When PbSe (Fm-3m) is measured, the Grüneisen parameter is 2 (powder, 298 K, thermodynamic), the heat capacity is 50.2 J/(mol K) (298.15 K, evaluated compilation) and the standard entropy is 24.48 cal/(mol K) (clausthalite, 298 K). Calculations on rocksalt PbSe (Fm-3m, No. 225) with PBEsol yield a mean Grüneisen parameter at 300 K of 2.192, a heat capacity at constant pressure at 300 K of 51.04 J/(mol K) and an entropy at 298.15 K of 101.44 J/(mol K).
Measurements on AlSb (F-43m) at ambient pressure find a Grüneisen parameter of 0.6 (high-temperature value, thermal expansion) and a heat capacity of 46.4 J/(mol K) (298 K). Measurements on AlSb (zincblende, F-43m) at ambient pressure find a standard entropy of 63 J/(mol K) (298 K). Calculations on B3 AlSb (at 2 GPa) with PBEsol yield a mean Grüneisen parameter at 300 K of 0.310, a heat capacity at constant pressure at 300 K of 45.24 J/(mol K) and an entropy at 298.15 K of 66.08 J/(mol K).